Simulation summary

## tetragonal Sr2Ir2GaSi (P4mm)
r2SCAN results
real part of the dielectric function at 633 nm: -0.55
Im(ε) at 633 nm: 12

## orthorhombic Pd6Si (Cmcm)
r2SCAN results
imaginary part of the dielectric constant due to interband transitions at 0.5 eV: 88
imaginary part of the dielectric constant due to interband transitions at 0.75 eV: 62
imaginary part of the dielectric constant due to interband transitions at 1 eV: 44
imaginary part of the dielectric constant due to interband transitions at 1.25 eV: 37
imaginary part of the dielectric constant due to interband transitions at 1.5 eV: 30
imaginary part of the dielectric constant due to interband transitions at 2 eV: 20

## orthorhombic AgSe (Cmcm)
r2SCAN+rVV10 results
imaginary part of the dielectric constant due to interband transitions at 0.5 eV: 17
imaginary part of the dielectric constant due to interband transitions at 0.75 eV: 5.9
imaginary part of the dielectric constant due to interband transitions at 1 eV: 2.0
imaginary part of the dielectric constant due to interband transitions at 1.25 eV: 2.9
imaginary part of the dielectric constant due to interband transitions at 1.5 eV: 2.7
imaginary part of the dielectric constant due to interband transitions at 2 eV: 3.0

## fcc Ir (Fm-3m), dilute Ca solute
r2SCAN results
remark: it replaces Ir
solution enthalpy referenced to the pure solute element: 0.66 eV
solution energy referenced to the solute chemical potential at saturation: 2.29 eV
change in volume on solute incorporation: 5.7 Å³ per solute atom
E_bind of the solute with its most strongly bound neighboring vacancy: 0.18 eV

## rhombohedral RuPtAl4 (R-3m)
PBEsol results
formation energy per atom: -0.56 eV atom⁻¹

## tetragonal mercury indium selenide (I-4), using the r2SCAN-rVV10 relaxed structure
G₀W₀@PBE results
calculated VBM–CBM gap: 1.41 eV
observed: band gap = 1.45 eV

## R3c Ag3AsS3(11-20) on R-3m SrCN2(01-12)
r2SCAN+rVV10 with HSE06 band edges results
valence band offset of Ag3AsS3 with respect to SrCN2: 1.06 eV
conduction band offset of Ag3AsS3 with respect to SrCN2: -1.58 eV

## SrMg3Ag2 (C2/m)
r2SCAN results
imaginary part of the dielectric constant due to interband transitions at 0.5 eV: 140
imaginary part of the dielectric constant due to interband transitions at 0.75 eV: 66
imaginary part of the dielectric constant due to interband transitions at 1 eV: 34
imaginary part of the dielectric constant due to interband transitions at 1.25 eV: 20
imaginary part of the dielectric constant due to interband transitions at 1.5 eV: 14
imaginary part of the dielectric constant due to interband transitions at 2 eV: 6.3

## B2 ScPd, Ag dopant on a Pd site, doped with 6.25% silver
r2SCAN results
a: 3.302 Å
average distance from the dopant site to its 8 nearest neighbors: 2.899 Å
volume change per atom: 0.851 %

## triclinic thallium carbodiimide (P-1)
r2SCAN+rVV10 shifted to the HSE06 gap results
calculated absorption onset energy minus bandgap: 0.48 eV
threshold energy for direct absorption of 10 per micrometer: 2.80 eV
direct absorption coefficient at 589 nm: 0.00 per μm
maximum theoretical PV efficiency for a 0.5-micrometer-thick absorber (direct absorption only): 9.1 %

## monoclinic Tl2UGeTe4 (P2/m)
r2SCAN+rVV10 results
energy separation to the next valence band of the same spin: 0.11 eV

## C7H7ClN2S (P-1)
r2SCAN+rVV10 results
electron effective mass m*: 5.30 mₑ

## InClBr2 (C2), sheet, 2 layers
HSE06+D3 results
surface electron affinity χ: 4.00 eV

## hexagonal Ti2Ta (P6/mmm), (10-11) face, film 9.1 angstroms in thickness
HSEsol results
calculated VBM–CBM gap: 0.00 eV

## monoclinic Sr3Pd3Zn (C2/m)
r2SCAN results
average Bader volume of Sr: 20.8 Å3
average Bader volume of Pd: 32.0 Å3
average Bader volume of Zn: 18.8 Å3

## orthorhombic Ho3Pd2Ga9 (Immm)
r2SCAN results
Ho 5d partial density of states at the Fermi level per eV per Ho atom: 0.30
Pd 4d partial density of states at the Fermi level per eV per Pd atom: 0.13
Ga 4s partial density of states at the Fermi level per eV per Ga atom: 0.031
Ga 4p partial density of states at the Fermi level per eV per Ga atom: 0.090